r2SCAN predicts that RbPd<sub>2</sub>Se<sub>3</sub> [P-3m1] has a calculated least direct gap of 0.91 eV.

HSE06 gives CsAgAl<sub>2</sub>Cl<sub>8</sub> [P-3] a calculated least direct gap of 5.50 eV and a calculated band gap with spin-orbit coupling of 5.35 eV.

HSE06 gives ordered GeAs<sub>0.5</sub>P<sub>0.5</sub> [P6<sub>3</sub>mc] a calculated least direct gap of 1.79 eV, a calculated band gap with spin-orbit coupling of 1.09 eV, a density of 4.11 g/cm³ and an energy above competing phases of 26 meV/atom.

HSE06 predicts that SrLaAgSeS2 [Cmcm] has a calculated least direct gap of 2.75 eV and a calculated band gap with spin-orbit coupling of 2.57 eV.

r2SCAN gives Ho2(C2O4)(HPO3)2·4H2O [P-1] (remark: 4f levels left out) a calculated least direct gap of 4.33 eV.

HSE06 predicts that ZrCuSiAs-type LaZnAsO has a calculated least direct gap of 1.32 eV and a calculated band gap with spin-orbit coupling of 1.20 eV. Experiment gives LaZnAsO (P4/nmm) an optical gap of 1.5 eV (direct allowed; weak absorption tail below 3 eV, assigned with bulk data and calculations, optical absorption) and a band gap of 1.5 eV (tetragonal ZrCuSiAs-type, quoted from earlier work).

HSE06 gives Cu<sub>2</sub>HfTeSe<sub>2</sub> [C2/m] a calculated least direct gap of 1.11 eV, a calculated band gap with spin-orbit coupling of 0.75 eV and a calculated least direct gap with spin-orbit coupling of 1.03 eV.

HSE06 predicts that ordered CdSnAs<sub>0.5</sub>P<sub>1.5</sub> [C2] has a calculated least direct gap of 0.92 eV, a density of 5.00 g/cm³ and an energy above competing phases of 3 meV/atom.

PBE0 predicts that Pb<sub>4</sub>V<sub>2</sub>O<sub>4</sub>(Se<sub>2</sub>O<sub>5</sub>)(SeO<sub>3</sub>)<sub>4</sub> [Fdd2] has a calculated least direct gap of 4.55 eV.

HSE06 gives Ca<sub>4</sub>ZrN<sub>4</sub> [P-1] a calculated least direct gap of 2.25 eV and a calculated band gap with spin-orbit coupling of 2.15 eV.

HSE06 gives Ba<sub>2</sub>ZnBiSb [Cmc2<sub>1</sub>] a calculated least direct gap of 0.56 eV, a calculated band gap with spin-orbit coupling of 0.23 eV and a calculated least direct gap with spin-orbit coupling of 0.23 eV.

HSE06 predicts that CaMo(PO<sub>4</sub>)<sub>2</sub> [C2/m] has a calculated least direct gap of 2.00 eV.